First-principles data

compound, symmetry, case, measured, method, remark, result
AgBr5In, "C2/c, no. 15", -, -, r2SCAN+rVV10, -, EFG Vzz (Ag) 6.85 ×10²¹ V/m²; (Vxx − Vyy)/Vzz at the Ag site 0.96; EFG Vzz (In) 7.82 ×10²¹ V/m²; (Vxx − Vyy)/Vzz at the In site 0.46; magnitude of CQ(In) 146 MHz; highest In NQR frequency 23.9 MHz
KCr3Te3, P63/m, -, -, r2SCAN meta-GGA, -, EFG Vzz (K) 0.42 ×10²¹ V/m²; (Vxx − Vyy)/Vzz at the K site 0.00; magnitude of CQ(K) 0.607 MHz; highest K NQR frequency 0.303 MHz; EFG Vzz (Cr) 2.63 ×10²¹ V/m²; (Vxx − Vyy)/Vzz at the Cr site 0.81
Al5P3S3, Pmm2, -, -, r2SCAN meta-GGA, -, average electron effective mass 0.42 m_e
AlHfNi, "P-62m, no. 189", -1.2% uniaxial strain along [1-100], -, r2SCAN meta-GGA, doubtful, strain energy per atom 1.003 meV atom⁻¹
Cs2Ba2(CO3)3, I213, -, -, r2SCAN meta-GGA, -, longitudinal e_max 0.02 C m⁻²; longitudinal piezoelectric d constant maximised over direction 0.8 pC/N; largest shear piezoelectric strain coefficient 1.3 pC/N; absolute value of the hydrostatic piezoelectric charge coefficient 0.0 pC/N; maximum longitudinal piezoelectric voltage coefficient 10.9 mV m/N; largest electromechanical coupling k_t² 0.0 %
AgLaMg, "P-62m, no. 189", -, -, r2SCAN meta-GGA, -, net magnetization 0.00 μB/atom
CH4Co2O7P2, "C2/c, no. 15", -, -, r2SCAN+rVV10, -, energy above the convex hull 37 meV atom⁻¹; atomisation energy per atom 4.82 eV per atom; density ρ 3.14 g cm⁻³
Na2S2Zn, "Ibam, no. 72", hole carriers, -, r2SCAN + SOC, -, Seebeck coefficient S at T = 900 K and doping concentration 1e+18 cm⁻³ 790 uV/K; Seebeck coefficient S at T = 900 K and doping concentration 1e+19 cm⁻³ 592 uV/K; Seebeck coefficient S at T = 900 K and doping concentration 1e+20 cm⁻³ 395 uV/K; Seebeck coefficient S at T = 900 K and doping concentration 1e+21 cm⁻³ 204 uV/K
Al3In2RhSc3, "P-62m, no. 189", -, -, r2SCAN meta-GGA, -, N_3d(EF) of Sc in states/(eV·Sc atom) 0.42; N_4d(EF) of Rh in states/(eV·Rh atom) 0.16; N_5s(EF) of In in states/(eV·In atom) 0.008; N_5p(EF) of In in states/(eV·In atom) 0.19; N_3p(EF) of Al in states/(eV·Al atom) 0.18
tetragonal OSn, -, hydrogen interstitial complexed with nitrogen replacing oxygen, -, HSE06 hybrid DFT, -, total magnetic moment in charge state 0 0 Bohr magnetons
Nb5Te4, I4/m, -, -, r2SCAN meta-GGA, -, Fermi-level density of states 0.57 per eV per atom
Ag2MgSnTe4, I-4, -, -, r2SCAN and r2SCAN+rVV10, -, optical permittivity ε_opt 9.39; ε_ion 1.93; refr. index 3.06; refractive index anisotropy (Δn) 0.025; reflectance in the transparent region below the gap 0.258; αe 46.5 Å³ per formula unit
BiTiSbO6, P312, -, -, r2SCAN meta-GGA, -, single-crystal elastic constant C11 282 GPa; single-crystal elastic constant C12 134 GPa; single-crystal elastic constant C13 99.5 GPa; single-crystal elastic constant C33 171 GPa; single-crystal elastic constant C44 71.9 GPa; single-crystal elastic constant C15 25.0 GPa
Cl8Ga2NaTl, "R-3, no. 148", -, -, r2SCAN+rVV10, -, mean atoms-in-molecules (AIM) charge on Na 0.89 e; mean atoms-in-molecules (AIM) charge on Tl 0.82 e; mean atoms-in-molecules (AIM) charge on Ga 1.65 e; mean atoms-in-molecules (AIM) charge on Cl -0.63 e
Al2O3, "Pnma, no. 62", -, Al2O3 (R-3c): volume = 8.47 Å³/atom (diffraction), SevenNet-0+D3(BJ) (machine-learned potential), -, mean atomic volume 10.5 Å^3/atom
LaSbSrTe, "R3m, no. 160", "magnesium replacing lanthanum, in the growth that favours it most", -, r2SCAN+rVV10 with HSE06 band edges, -, formation energy in the 0 charge state with the Fermi level at the valence band maximum 1.47 eV; formation energy in the -1 charge state with the Fermi level at the valence band maximum 1.50 eV
"hafnium silicon lanthanum oxide glass (Si/(Hf+Si+La) = 0.21, La/(Hf+Si+La) = 0.11)", -, -, -, r2SCAN+rVV10, a learned potential made the glass, density ρ 7.52 g cm⁻³
K3LiO4Si, "P21/c, no. 14", -, -, r2SCAN meta-GGA, -, bulk modulus B 40 GPa
amorphous B39Li30Si26P5 oxide, -, -, -, r2SCAN+rVV10, a learned potential made the glass, mean nearest-neighbour bond distance 1.661 Å; formation energy per atom -2.64 eV per atom
CdK2Te2, "Ibam, no. 72", -, -, r2SCAN+rVV10, -, rigidity modulus 7 GPa; E 19 GPa
S3Sc2, "P-1, no. 2", "fluorine replacing sulfur, site 2i at 0.35 0.22 0.38, in the growth that favours it most", -, r2SCAN with HSE06 band edges, -, formation energy in the +1 charge state with the Fermi level at the valence band maximum -0.85 eV; formation energy in the 0 charge state with the Fermi level at the valence band maximum 1.34 eV
Ag2Cl8MnRb, "P-1, no. 2", -, -, r2SCAN+U+rVV10, -, average electron effective mass 5.30 m_e
B2LiSi3, "Cm, no. 8", (100) surface plane, -, r2SCAN meta-GGA, -, γ_surf 0.73 J/m²
CrCuGeS4, "Imma, no. 74", -, -, r2SCAN meta-GGA, -, rigidity modulus 51.2 GPa; E 130 GPa; Poisson's coefficient ν 0.27; density ρ 4.30 g cm⁻³; bulk modulus −V(∂P/∂V) 95.3 GPa; universal elastic anisotropy index 0.40